Compound, Symmetry, System, Functional, Result, lab value
orthorhombic TlInI₂, "Amm2, no. 38", element: Tl, "PBEsol, harmonic", "PBEsol first phonon gap edge ratio (upper/lower, 1 if gapless) 1; E_ZPE from PBEsol phonons 10.0 meV atom⁻¹; harmonic lattice entropy at 298 K from PBEsol phonons 243.2 J/(mol K); PBEsol harmonic phonon heat capacity CV at 298 K 99.2 J/(mol K); Tl-projected mean phonon frequency from PBEsol 39 cm-1; one-dimensional root mean square displacement of thallium atoms at 298 K (PBEsol) 0.192 Å", -
monoclinic OsSbS, "P2₁/c, no. 14", -, "r2SCAN, harmonic", "ω_upper/ω_lower of the lowest phonon gap (r2SCAN, 1 if none) 1.27; zero-point energy (r2SCAN) 41.6 meV atom⁻¹; DFT (r2SCAN) vibrational entropy at T = 298 K 81.6 J/(mol K)", -
LiNi2Ga3, Immm, -, "PBEsol, quasi-harmonic to first order, at constant pressure, with the electrons' part, if any", heat capacity at constant pressure at 300 K by PBEsol 144.0 J/(mol K), -
monoclinic KCrSn₂O₆, "P2/m, no. 10", -, "PET-OMat, harmonic (on a structure that the potential relaxed and DFT didn't)", edge ratio ν_high/ν_low of the lowest-lying vibrational band gap predicted by an ML potential (1 for a gapless spectrum) 1; EZP (ML potential) 63.4 meV atom⁻¹; vibrational entropy at 298 K by a learned potential 198 J/(mol K); MLIP harmonic CV(298 K) 195 J/(mol K), -
KYTe2, R-3m, element: Te, "a learned potential, harmonic, on a structure that the potential relaxed and DFT didn't", edge ratio ν_high/ν_low of the lowest-lying vibrational band gap predicted by an ML potential (1 for a gapless spectrum) 1; EZP (ML potential) 20.4 meV atom⁻¹; vibrational entropy at 298 K by a learned potential 172.4 J/(mol K); Te-projected average phonon frequency ⟨ω⟩ (ML potential) 97 cm-1; rms displacement of Te along one axis at 298 K from a machine-learned potential 0.106 Å, -
zincblende GaP, "F4̄3m, no. 216", -, LDA, orientation-averaged linear thermal expansion coefficient αL(300 K) 4.679 ppm/°C; Grüneisen coefficient at a temperature of 300 K 0.690; isobaric heat capacity at 300 K 43.50 J/(mol K); absolute entropy at 298.15 K 51.64 J/(mol K), "linear thermal expansion coefficient 4.89 10⁻⁶/K (300 K, handbook value), Grüneisen parameter 0.76 (high-temperature value, thermal expansion), heat capacity 44.11 J/(mol K) (298.15 K), standard entropy 52.3 J/(mol K) (cubic, 298 K)"
orthorhombic HfZr, "Pnma, no. 62", -, "PET-OMAD, quasi-harmonic to first order, at constant pressure (on a structure that the potential relaxed and DFT didn't)", constant-pressure heat capacity at 300 K from a machine-learning potential 49.0 J/(mol K), -
half-Heusler ScPtSb, F-43m, element: Sb, "PBEsol, harmonic", "PBEsol first phonon gap edge ratio (upper/lower, 1 if gapless) 1.32; E_ZPE from PBEsol phonons 29.8 meV atom⁻¹; harmonic lattice entropy at 298 K from PBEsol phonons 103.5 J/(mol K); Sb-projected mean phonon frequency from PBEsol 146 cm-1; PBEsol average force constant of antimony 165 N/m; one-dimensional root mean square displacement of antimony atoms at 0 K (PBEsol) 0.0328 Å", -
orthorhombic Mg₂RhB₆, "Cmmm, no. 65", -, "PBEsol, quasi-harmonic to first order, at constant pressure, with the electrons' part, if any", heat capacity at constant pressure at 300 K by PBEsol 148.5 J/(mol K), -
LiSr3SbO6, R-3c, element: Sb, "r2SCAN, harmonic, at constant volume", "constant-volume heat capacity at 298 K (r2SCAN, harmonic approximation) 226 J/(mol K)", -
SbTeO3F, P21, -, "a learned potential, harmonic, on a structure that the potential relaxed and DFT didn't", edge ratio ν_high/ν_low of the lowest-lying vibrational band gap predicted by an ML potential (1 for a gapless spectrum) 1.02; EZP (ML potential) 58.0 meV atom⁻¹; vibrational entropy at 298 K by a learned potential 150.0 J/(mol K), -
LiAuSn, Pnma, -, "a learned potential, quasi-harmonic to first order, at constant pressure, on a structure that the potential relaxed and DFT didn't", constant-pressure heat capacity at 300 K from a machine-learning potential 72.0 J/(mol K), -
orthorhombic TaAs, "Fdd2, no. 43", -, PET-OMAD-S (machine-learned potential), orientation-averaged linear thermal expansion coefficient αL(300 K) 6.608 ppm/°C; Grüneisen coefficient at a temperature of 300 K 1.556; isobaric heat capacity at 300 K 46.86 J/(mol K); absolute entropy at 298.15 K 61.94 J/(mol K), -
face-centered cubic Hf, -, -, PET-OMAD-S (machine-learned potential), orientation-averaged linear thermal expansion coefficient αL(300 K) 2.297 ppm/°C; Grüneisen coefficient at a temperature of 300 K 0.401; isobaric heat capacity at 300 K 24.67 J/(mol K); absolute entropy at 298.15 K 51.15 J/(mol K), "Hf (P63/mmc): Grüneisen parameter 0.98, heat capacity 25.7 J/(mol K) (298.15 K, evaluated compilation); Hf (hcp, P63/mmc): standard entropy 43.56 J/(mol K) (298.15 K); Hf (α (hcp), P63/mmc): linear thermal expansion coefficient 5.9 10⁻⁶/K (273 to 873 K, isotropic average)"
tetragonal CaIrSi₃, "I4mm, no. 107", -, "PBEsol, quasi-harmonic to first order, at constant pressure", heat capacity at constant pressure at 300 K by PBEsol 114.5 J/(mol K), -
rhombohedral RbYS₂, "R3̄m, no. 166", -, PBEsol, lowest ω_opt(Γ) (< 0 if imaginary) 78.05 cm-1; orientation-averaged linear thermal expansion coefficient αL(300 K) 14.35 ppm/°C; CTE perpendicular to c at 300 K 11.88 ppm/°C; linear thermal expansion coefficient parallel to the c axis at 300 K 19.29 ppm/°C; Grüneisen coefficient at a temperature of 300 K 1.359; isobaric heat capacity at 300 K 95.56 J/(mol K), -